When orthorhombic MgMnPd2 (Pmma) (double counting: fixed, kelvin: 600) is calculated with r2SCAN+DMFT at 600 K with a fixed double counting, paramagnetic, the paramagnet's gap by DMFT is 0.0 eV, the paramagnet's largest lasting local moment along one axis by DMFT is 3.85 μB and the largest instantaneous local moment along one axis by DMFT is 3.94 μB.
When Ti3ON (C2/m) (double counting: following, bands: pbesol, kelvin: 600) is calculated with PBEsol+DMFT at 600 K, paramagnetic, the paramagnet's gap by DMFT is 0.0 eV, the mass enhancement by DMFT is 1.23, the electronic heat capacity coefficient γ by DMFT, per formula unit is 9.7 mJ/(mol K²), the lasting local moment by DMFT is 0.14 μB and the instantaneous local moment by DMFT is 1.554 μB.
When TiV2Mn4Ga (I4/mmm) (double counting: fixed, kelvin: 600) is calculated with PBEsol+DMFT at 600 K with a fixed double counting, paramagnetic, the paramagnet's gap by DMFT is 0.0 eV, the mass enhancement by DMFT is 2.00, the electronic heat capacity coefficient γ by DMFT, per formula unit is 73.3 mJ/(mol K²), the paramagnet's largest lasting local moment along one axis by DMFT is 0.90 μB and the largest instantaneous local moment along one axis by DMFT is 2.17 μB.
We ran PBEsol+DMFT at 600 K with a fixed double counting, paramagnetic on rhombohedral MnBe3 (R-3m) and found that its paramagnet's gap by DMFT is 0.0 eV, its mass enhancement by DMFT is 3.82, its electronic heat capacity coefficient γ by DMFT, per formula unit is 41.3 mJ/(mol K²), its largest instantaneous local moment along one axis by DMFT is 2.60 μB and its paramagnet's largest lasting local moment along one axis by DMFT is 1.85 μB.
When MnS2 (I-42d) (double counting: fixed, bands: r2scan, kelvin: 600) is calculated with r2SCAN+DMFT at 600 K with a fixed double counting, paramagnetic, the paramagnet's gap by DMFT is 0.0 eV, the lasting local moment by DMFT is 1.61 μB and the instantaneous local moment by DMFT is 2.5 μB. As measured, MnS2 (Pa-3) has a band gap of 2.0 eV (approximate value quoted from Zhou et al.).
When Mn2TaAl (Fm-3m) (double counting: fixed, bands: r2scan, kelvin: 600) is calculated with r2SCAN+DMFT at 600 K with a fixed double counting, paramagnetic, the paramagnet's gap by DMFT is 0.0 eV, the paramagnet's largest lasting local moment along one axis by DMFT is 0.72 μB and the largest instantaneous local moment along one axis by DMFT is 1.96 μB.
When cubic Rh2FeIn (Fm-3m) (double counting: fixed, bands: r2scan, kelvin: 600) is calculated with r2SCAN+DMFT at 600 K with a fixed double counting, paramagnetic, the paramagnet's gap by DMFT is 0.0 eV, the paramagnet's largest lasting local moment along one axis by DMFT is 3.05 μB and the largest instantaneous local moment along one axis by DMFT is 3.17 μB.
We ran r2SCAN+DMFT at 600 K with a fixed double counting, paramagnetic on orthorhombic CoPd5SiB (Pmc21) (double counting: fixed, bands: r2scan, kelvin: 600) and found that its paramagnet's gap by DMFT is 0.0 eV, its paramagnet's largest lasting local moment along one axis by DMFT is 1.23 μB and its largest instantaneous local moment along one axis by DMFT is 1.70 μB.